Researchers measured CdS (zincblende, F-43m, Z = 4, 300 K) and found that its unit cell volume is 199.2 Å³.
Researchers measured Y6WO12 (R-3, hexagonal axes, 57 atoms per cell, powder X-ray diffraction) and found that its unit cell volume is 767.5 Å³.